Computed values

Within PBEsol+DMFT, orthorhombic Cu1 Ir2 Pd1 [F222] is found to have a linear specific heat coefficient γ of 8.844 mJ/(mol K²).
cubic In4 La6 Pt13 [Im-3m] was studied in r²SCAN, where its energy above the convex hull equals 22 meV/atom, its cohesive energy (E_coh) equals 5.69 eV per atom, its DOS at the Fermi level equals 0.43 per eV per atom, its band-structure Sommerfeld coefficient γ_band equals 23.5 mJ/(mol K²), its crystallographic density D_x equals 12.97 g cm⁻³ and its spin-orbit-corrected formation energy per atom equals -1.002 eV per atom.
Within GGA-PBEsol, tetragonal Ga2 Rh1 Ru1 [P4/mmm] is found to have a wavenumber of the lowest-lying optical phonon at the Brillouin zone centre (negative if imaginary) of 94.68 cm-1, a direction-averaged CLTE at 300 K of 10.19 ppm/°C, a heat-capacity-weighted average of the mode Grüneisen parameters at 300 K of 2.304, a C_p at 300 K of 96.96 J/(mol K) and a S_298.15 of 127.64 J/(mol K).
monoclinic Cs1 F3 Fe1 [C2/c] was studied in r²SCAN+U, where its C_V at 50 K equals 32.0 J/(mol K), its C_V at 100 K equals 69.5 J/(mol K), its C_V at 200 K equals 102.5 J/(mol K), its C_V at 298 K equals 113.5 J/(mol K), its C_V at 600 K equals 121.5 J/(mol K) and its C_V at 1000 K equals 123.5 J/(mol K).
Within PBEsol+DMFT, rhombohedral Al1 Co2 Cu4 [R3m] is found to have a linear specific heat coefficient γ of 37.688 mJ/(mol K²).
Within r²SCAN+rVV10, BaAu2SiTe4 [I-42m] is found to have an energy above the convex hull of 115 meV/atom, a cohesive energy (E_coh) of 3.59 eV per atom, a DOS at the Fermi level of 0.05 per eV per atom, a band-structure Sommerfeld coefficient γ_band of 1.04 mJ/(mol K²), a crystallographic density D_x of 7.19 g cm⁻³ and a spin-orbit-corrected formation energy per atom of -0.484 eV per atom.
Within r²SCAN, orthorhombic Nb6 Pt5 Rh1 [Immm] is found to have an energy above the convex hull of 0.0 meV/atom, a cohesive energy (E_coh) of 6.72 eV per atom, a DOS at the Fermi level of 0.56 per eV per atom, a band-structure Sommerfeld coefficient γ_band of 15.7 mJ/(mol K²), a crystallographic density D_x of 14.1 g cm⁻³ and a spin-orbit-corrected formation energy per atom of -0.679 eV per atom.
rhombohedral In2 Li3 [R-3m] was studied in r²SCAN, where its energy above the convex hull equals 0.0 meV/atom, its cohesive energy (E_coh) equals 2.28 eV per atom, its DOS at the Fermi level equals 0.20 per eV per atom, its band-structure Sommerfeld coefficient γ_band equals 2.35 mJ/(mol K²) and its crystallographic density D_x equals 4.39 g cm⁻³.
Within r²SCAN, fcc Ru is found to have a direction-averaged CLTE at 300 K of 8.099 ppm/°C, a heat-capacity-weighted average of the mode Grüneisen parameters at 300 K of 2.734, a C_p at 300 K of 24.85 J/(mol K) and a S_298.15 of 32.05 J/(mol K). In the lab, Ru (P63/mmc) shows a linear thermal expansion coefficient of 6.4 10⁻⁶/K (polycrystal, 298 K, CRC Handbook value) and a standard entropy of 29 J/(mol K) (298 K). In the lab, Ru (hexagonal, P63/mmc) shows a heat capacity of 24.1 J/(mol K) (298 K).
tetragonal Ru2 Sc1 W1 [P4/mmm] was studied in r²SCAN, where its energy above the convex hull equals 96 meV/atom, its cohesive energy (E_coh) equals 6.42 eV per atom, its DOS at the Fermi level equals 0.73 per eV per atom, its band-structure Sommerfeld coefficient γ_band equals 6.84 mJ/(mol K²), its crystallographic density D_x equals 11.6 g cm⁻³ and its spin-orbit-corrected formation energy per atom equals -0.271 eV per atom.
Within r²SCAN, tetragonal ordered Mg0.8Cd0.2S [I-4m2] is found to have a wavenumber of the lowest-lying optical phonon at the Brillouin zone centre (negative if imaginary) of 57.12 cm-1, a direction-averaged CLTE at 300 K of 4.121 ppm/°C, a heat-capacity-weighted average of the mode Grüneisen parameters at 300 K of 0.475, a C_p at 300 K of 44.22 J/(mol K) and a S_298.15 of 55.66 J/(mol K).
Within r²SCAN, orthorhombic Ba2 Ge5 Pt3 [Ibam] is found to have an energy above the convex hull of 34 meV/atom, a cohesive energy (E_coh) of 4.78 eV per atom, a DOS at the Fermi level of 0.36 per eV per atom, a band-structure Sommerfeld coefficient γ_band of 8.5 mJ/(mol K²), a crystallographic density D_x of 9.59 g cm⁻³ and a spin-orbit-corrected formation energy per atom of -0.715 eV per atom.
tetragonal Ag12 Al1 Sn3 [P4/mmm] was studied in r²SCAN, where its energy above the convex hull equals 51 meV/atom, its cohesive energy (E_coh) equals 2.96 eV per atom, its DOS at the Fermi level equals 0.29 per eV per atom, its band-structure Sommerfeld coefficient γ_band equals 11.0 mJ/(mol K²), its crystallographic density D_x equals 9.51 g cm⁻³ and its spin-orbit-corrected formation energy per atom equals 0.032 eV per atom.
Within r²SCAN, orthorhombic Cu6 In1 Zn5 [Cmmm] is found to have an energy above the convex hull of 32 meV/atom, a cohesive energy (E_coh) of 2.83 eV per atom, a DOS at the Fermi level of 0.23 per eV per atom, a band-structure Sommerfeld coefficient γ_band of 6.6 mJ/(mol K²) and a crystallographic density D_x of 8.67 g cm⁻³.
rhombohedral Ga2 In2 N5 Ti1 [R3m] (in the In2Ga2AlN5 lattice) was studied in PBEsol+DMFT, where its linear specific heat coefficient γ equals 20.16 mJ/(mol K²).
ScNb6Sn6 [P6/mmm] was studied in r²SCAN, where its energy above the convex hull equals 0.0 meV/atom, its cohesive energy (E_coh) equals 5.09 eV per atom, its DOS at the Fermi level equals 0.20 per eV per atom, its band-structure Sommerfeld coefficient γ_band equals 6.1 mJ/(mol K²), its crystallographic density D_x equals 7.92 g cm⁻³ and its spin-orbit-corrected formation energy per atom equals -0.306 eV per atom.
Within r²SCAN, tetragonal La1 Ni1 Sb2 [P4/nmm] is found to have an energy above the convex hull of 43 meV/atom, a cohesive energy (E_coh) of 4.27 eV per atom, a DOS at the Fermi level of 0.66 per eV per atom, a band-structure Sommerfeld coefficient γ_band of 6.28 mJ/(mol K²), a crystallographic density D_x of 7.43 g cm⁻³ and a spin-orbit-corrected formation energy per atom of -0.852 eV per atom.
Within PBEsol+DMFT, orthorhombic N2 Nb1 V1 [Imm2] is found to have a linear specific heat coefficient γ of 0.792 mJ/(mol K²).
Within r²SCAN, BaB6 [Pm-3m] is found to have a vibrational entropy S_vib at T = 50 K of 4.2 J/(mol K), a vibrational entropy S_vib at T = 100 K of 17.5 J/(mol K), a vibrational entropy S_vib at T = 200 K of 46.9 J/(mol K), a vibrational entropy S_vib at T = 298 K of 78.4 J/(mol K), a vibrational entropy S_vib at T = 600 K of 163.1 J/(mol K) and a vibrational entropy S_vib at T = 1000 K of 242.2 J/(mol K). When BaB6 (Pm-3m) is measured, the standard entropy is 24.52 cal/(mol K) (298 K).
orthorhombic B1 S2 Y3 [Fddd] was studied in r²SCAN, where its energy above the convex hull equals 23 meV/atom, its cohesive energy (E_coh) equals 5.79 eV per atom, its DOS at the Fermi level equals 0.19 per eV per atom, its band-structure Sommerfeld coefficient γ_band equals 2.70 mJ/(mol K²) and its crystallographic density D_x equals 4.53 g cm⁻³.
orthorhombic BeSiN2 was studied in r²SCAN, where its C_V at 50 K equals 0.8 J/(mol K), its C_V at 100 K equals 6.0 J/(mol K), its C_V at 200 K equals 28.4 J/(mol K), its C_V at 298 K equals 50.0 J/(mol K), its C_V at 600 K equals 81.6 J/(mol K) and its C_V at 1000 K equals 92.4 J/(mol K).
trigonal Pb2 Se3 Sn1 [P-3m1] was studied in PET-OMAD-S (machine-learned potential), where its S_298.15 equals 310.56 J/(mol K).
Within r²SCAN+U, monoclinic Ca2 O8 W3 [Cm] is found to have a C_V at 50 K of 30 J/(mol K), a C_V at 100 K of 90 J/(mol K), a C_V at 200 K of 188 J/(mol K), a C_V at 298 K of 244 J/(mol K), a C_V at 600 K of 299 J/(mol K) and a C_V at 1000 K of 315 J/(mol K).
W6NiGa [Pm-3] was studied in PBEsol+DMFT, where its linear specific heat coefficient γ equals 11.560 mJ/(mol K²).